[DFT (r2SCAN)] Cs8Ta7SbF48 (R-3, No. 148) (remark: without LO-TO splitting): top zone-centre optical mode = 686 1/cm
[hybrid DFT (HSE06)] niobium triiodide (P63/mcm, No. 193): largest local moment = 1.24 μ_B, magnetization = 0.00 T
[r2SCAN+rVV10] barium hafnium chloride BaHfCl6 (P-31c, No. 163): calculated VBM–CBM gap = 4.64 eV
[hybrid DFT (HSE06)] thallium silver vanadium selenide Tl2AgVSe4 (Fddd, No. 70): calculated VBM–CBM gap = 1.69 eV
[r2SCAN+U] Fe2CrO3F3 (R-3): volumetric mass density = 4.27 g/cc
[DFT (r2SCAN)] LuAl(BO3)2 (R-3, No. 148): volumetric mass density = 5.60 g/cc, energy relative to the most stable decomposition products = 10 meV per atom, E_coh = 6.88 eV atom⁻¹
[DFT-PBEsol] YNiSb (F-43m), at 3 GPa: lattice parameter a = 6.213 Å, volumetric mass density = 7.459 g/cc, mean nearest-neighbour distance = 2.690 Å, distance from yttrium to the closest atom in its first coordination shell = 2.690 Å, longest Y bond length in the first coordination shell = 2.690 Å, relative volume change = -2.719 %; vs measured: YNiSb (F-43m) at ambient pressure: a = 6.312 Å (diffraction)
[rev-vdW-DF2] La2CBr2 (R-3m, No. 166): formation energy = -1.21 eV atom⁻¹
[DFT-PBEsol] lithium borocarbide (P63/mmc, No. 194), +0.5% uniaxial strain along [1-100]: lattice parameter a = 2.749 Å, unit cell dimension c = 6.943 Å, volumetric mass density = 2.182 g/cc, mean nearest-neighbour distance = 1.838 Å, distance from boron to the closest atom in its first coordination shell = 1.583 Å, longest B bond length in the first coordination shell = 1.589 Å; vs measured: unstrained LiBC (hexagonal layered, ordered B-C layers, P63/mmc): a = 2.75, c = 7.058 Å (x-ray diffraction)
[DFT (r2SCAN)] intermetallic SrAgBi (P63mc, No. 186): bulk modulus K = 37 GPa
[r2SCAN+rVV10] CsTlCl2 (Imma): volumetric mass density = 5.37 g/cc, energy relative to the most stable decomposition products = 21 meV per atom, E_coh = 3.20 eV atom⁻¹
[r2SCAN+rVV10] TbBiTe3 (R3m) (remark: 4f moments left out): magnetic moment = 0.00 μ_B/atom